DFT results

Q: What does r²SCAN give for tetragonal RbCu4S3 in P4/mmm, No. 123?
A: The cell volume per atom is 17.9 Å³/atom.

Q: What does r2SCAN+rVV10 give for Li5TaO5 in C2/m?
A: The cell volume per atom is 9.6 Å³/atom.

Q: What does r2SCAN+rVV10 give for triclinic C12H32CuLi2O18 in P1, No. 1?
A: The cell volume per atom is 7.9 Å³/atom.

Q: What does GGA-PBEsol give for rhombohedral CuGaC4PN3 in R3m, No. 160?
A: The cell volume per atom is 21.5 Å³/atom.

Task: estimate the GGA-PBEsol result for orthorhombic LaTaNbIr2 in F222, No. 22.
Answer: cell volume per atom 20.8 Å³/atom

Task: estimate the r²SCAN result for orthorhombic Ba2Zn3Al in Fmmm, No. 69.
Answer: cell volume per atom 29.4 Å³/atom

Task: estimate the rVV10 result for monoclinic SbNSe in P21/c, No. 14.
Answer: cell volume per atom 31.7 Å³/atom

Task: estimate the r²SCAN result for hexagonal SrPt3Sn2 in P6/mmm, No. 191.
Answer: cell volume per atom 21.3 Å³/atom

Q: What does r²SCAN give for ZrReO4 in I41md?
A: The cell volume per atom is 12.1 Å³/atom.

Q: What does r2SCAN+rVV10 give for BaCaSi in P4/nmm?
A: The cell volume per atom is 33.3 Å³/atom.

Task: estimate the DFT-LDA result for rhombohedral InAlTe3 in R3c, No. 161.
Answer: cell volume per atom 28.3 Å³/atom

Q: What does r²SCAN give for tetragonal Sc5Ag in P4/mmm, No. 123?
A: The cell volume per atom is 23.4 Å³/atom.

Q: What does GGA-PBEsol give for monoclinic CaZrHf2O7 in C2, No. 5 (-1% biaxial strain in the (001) plane)?
A: The cell volume per atom is 15.1 Å³/atom.

Task: estimate the r2SCAN+U result for LiTlNpBr5 in C2/c.
Answer: cell volume per atom 35.9 Å³/atom

Q: What does r²SCAN give for monoclinic AlMo3O6 in C2/m, No. 12?
A: The cell volume per atom is 11.0 Å³/atom.

Q: What does SCAN give for cubic VW in Fd-3m, No. 227?
A: The cell volume per atom is 14.4 Å³/atom.

Q: What does r²SCAN give for trigonal LaScAg2Cd2As4 in P3m1, No. 156?
A: The cell volume per atom is 22.7 Å³/atom.

Q: What does optB88-vdW give for trigonal Sr2C13O2 in P321, No. 150?
A: The cell volume per atom is 12.3 Å³/atom.

Task: estimate the r²SCAN result for Bi6TcO12 in P-1.
Answer: cell volume per atom 15.2 Å³/atom

Task: estimate the MS0 result for rhombohedral CdRhCl6 in R-3, No. 148.
Answer: cell volume per atom 22.9 Å³/atom

Task: estimate the r²SCAN result for tetragonal BaAg3Ge in I4mm, No. 107.
Answer: cell volume per atom 24.0 Å³/atom

Task: estimate the SevenNet-l3i5 (machine-learned potential) result for rhombohedral BaB2HfO6 in R-3c, No. 167.
Answer: cell volume per atom 13.4 Å³/atom
Measurements on BaB2HfO6 (R3c) find a volume of 13.00 Å³/atom (295 K, diffraction).

Q: What does r²SCAN give for orthorhombic Mg6ZnO7 in Immm, No. 71?
A: The cell volume per atom is 9.3 Å³/atom.

Task: estimate the r2SCAN+U result for rhombohedral Ba2Mn(BO3)2 in R-3m, No. 166.
Answer: cell volume per atom 12.9 Å³/atom